Simulation summary

## Na2SrMg(PO4)2 (C2/c)
r2SCAN results
remark: without LO-TO splitting
top optical phonon: 1175 cm⁻¹

## YZn3N3 (P6_3/mmc)
r2SCAN results
hole mass (in the ab plane): 0.63 m_e
hole mass (along c): 3.8 m_e

## melt-quenched amorphous B63H27N10 (ρ = 2.387 g/cm³)
r2SCAN+rVV10 results
remark: a learned potential made the glass
Young's modulus: 331 GPa
mean coordination: 5.57
mean bond length: 1.722 Å
formation energy: 0.00397 eV/atom
pressure: 20 GPa

## Sc3Sb2Se (Immm)
optB88-vdW results
density of states within about 0.2 eV of the Fermi level: 0.410 states/eV per atom

## Nb2MoCr (P4/mmm)
r2SCAN results
permittivity at 633 nm (ε1): 1.9
permittivity at 633 nm (ε2): 28

## NaLuFeO3 (Cmcm)
r2SCAN+U results
energy of formation: -2.4 eV per atom

## MnFe3Pd12 (P4/mmm)
r2SCAN results
energy of formation: -0.2 eV per atom

## Li4SrCaSi2O8 (Pbcm)
r2SCAN results
electron mass (along a): 0.60 m_e
electron mass (along c): 0.61 m_e
electron mass (along b): 0.66 m_e

## tin monoselenide (Pnma)
HSE06+D3 results
calculated least direct gap: 0.91 eV
density: 6.51 g/cm³
energy above competing phases: -120 meV/atom
experiment: smallest direct gap = 1.05 eV (orthorhombic layered Pmcn, 300 K, polarised white-light reflection/transmission), density = 6.18 g/cm³ (orthorhombic distorted rock salt, 300 K)

## K2PbHgO4 (P2/m)
HSE06 results
calculated least direct gap: 1.48 eV
calculated band gap with spin-orbit coupling: 1.33 eV
calculated least direct gap with spin-orbit coupling: 1.46 eV

## Bi2GeO5 (C2/c), electrons
HSE06 + spin-orbit coupling results
Seebeck coefficient at 600 K (doping 1e+18 per cm³): -639 μV/K
Seebeck coefficient at 600 K (doping 1e+19 per cm³): -441 μV/K
Seebeck coefficient at 600 K (doping 1e+20 per cm³): -246 μV/K
Seebeck coefficient at 600 K (doping 1e+21 per cm³): -66 μV/K

## hexagonal BaAgSb(0001)/hexagonal tungsten diselenide (0001)
r2SCAN+rVV10 with HSE06 band edges results
valence offset (film less substrate): 1.63 eV
conduction offset (film less substrate): 0.568 eV

## Ba3SrCa2S6 (Cm)
HSE06 results
remark: doubtful
mean electron mass: 0.43 electron masses

## BaZn(CO3)F2 (P6_3/m), at 300 K
r2SCAN results
lattice thermal conductivity: 1.9 W/(m K)
isotopically pure lattice thermal conductivity: 1.9 W/(m K)
lattice thermal conductivity in 100 nm grains: 1.6 W/(m K)
lattice thermal diffusivity: 0.77 mm²/s
isochoric heat capacity: 2.44 MJ/(m³ K)
heat capacity weighted anharmonic linewidth percent of frequency: 4.2

## Ti3Ag (Pm-3n)
r2SCAN results
interband ε2 (3 eV): 11
interband ε2 (5 eV): 5.7

## Pd5SnAs (P4/mmm)
PET-MAD-S 1.6 (machine-learned potential) results
remark: without LO-TO splitting
top optical phonon: 224 cm⁻¹

## In2Al5Sb7 (R3m)
GAM results
mean electron mass: 0.03 electron masses

## Sr2Sc2O5 (C2/m)
HISS results
calculated smallest direct gap: 6.038 eV

## Ce2O(PO4)2 (Cmce)
r2SCAN results
calculated band gap: 2.0 eV

## Ca2PtIn3 (P63/mmc)
r2SCAN results
energy of formation: -0.7 eV per atom

## Ba6Ge2NH (P2_1/c)
r2SCAN+rVV10 results
nearest neighbours (Ba–N): 2.69 Å
nearest neighbours (Ba–H): 2.88 Å
nearest neighbours (Ba–Ge): 3.31 Å

## CuFe5O8 (F-43m)
r2SCAN+U results
magnetisation: 1.17 T
experiment: Cu0.5Fe2.5O4 (alloy, Fd-3m): saturation moment per atom = 0.7143 μB (10 K, saturation magnetization)

## Ti2Rh4Zn3 (P-3m1)
r2SCAN results
field gradient Vzz (Ti): 1.85 ×10²¹ V/m²
field gradient's asymmetry (Ti): 0.00
quadrupole coupling size (Ti): 11.1 MHz
highest NQR line (Ti): 2.37 MHz

## LaNiRhSnSb (P4/nmm)
r2SCAN results
states at the Fermi level per eV per atom of its element (La 5d): 0.86
states at the Fermi level per eV per atom of its element (La 4f): 0.11
states at the Fermi level per eV per atom of its element (Ni 3d): 0.70
states at the Fermi level per eV per atom of its element (Rh 4d): 0.74
states at the Fermi level per eV per atom of its element (Sn 5s): 0.040
states at the Fermi level per eV per atom of its element (Sn 5p): 0.47

## cubic aluminum phosphide (110)/cubic zinc sulfide (110)
HSE06 results
valence offset (film less substrate): 0.80 eV

## CuScHfSe4 (Imma)
HSE06 + spin-orbit coupling results
undoped conductivity over relaxation time (a, 300 K): 0.00011 ×10¹⁸ per Ω m s
undoped conductivity over relaxation time (a, 600 K): 0.029 ×10¹⁸ per Ω m s
undoped conductivity over relaxation time (a, 900 K): 0.25 ×10¹⁸ per Ω m s
undoped conductivity over relaxation time (b, 300 K): 0.00011 ×10¹⁸ per Ω m s
undoped conductivity over relaxation time (b, 600 K): 0.030 ×10¹⁸ per Ω m s
undoped conductivity over relaxation time (b, 900 K): 0.26 ×10¹⁸ per Ω m s

## monoclinic hafnia, Ta_Hf–Ba_Hf
r2SCAN results
remark: the host may rearrange around Ba_Hf–Ta_Hf(+1); the host may rearrange around Ba_Hf(0)
binding energy (positive if they attract) (Ba_Hf(0) + Ta_Hf(+1) → Ba_Hf–Ta_Hf(+1)): 0.27 eV

## Ti4AlN2 (Cmcm)
r2SCAN results
interband ε2 (0.5 eV): 50
interband ε2 (0.75 eV): 40
interband ε2 (1 eV): 35
interband ε2 (1.25 eV): 29
interband ε2 (1.5 eV): 22
interband ε2 (2 eV): 19

## AcAuSbH (P3m1)
HSE06 results
calculated least direct gap: 1.22 eV
calculated band gap with spin-orbit coupling: 0.21 eV
calculated least direct gap with spin-orbit coupling: 1.05 eV

## SrCdYTaO6 (F-43m)
r2SCAN results
volume: 14 Å³ per atom

## Sc4FeGa (P-1)
r2SCAN results
mean Bader basin volume (Sc): 15.1 Å³
mean Bader basin volume (Fe): 27.0 Å³
mean Bader basin volume (Ga): 36.9 Å³

## Fe3Ni3Pd2 (Pmmm)
r2SCAN results
shear modulus: 81.7 GPa
Young's modulus: 214 GPa
Poisson ratio: 0.31
density: 9.39 g/cm³
hydrostatic bulk modulus: 188 GPa
universal anisotropy index: 0.90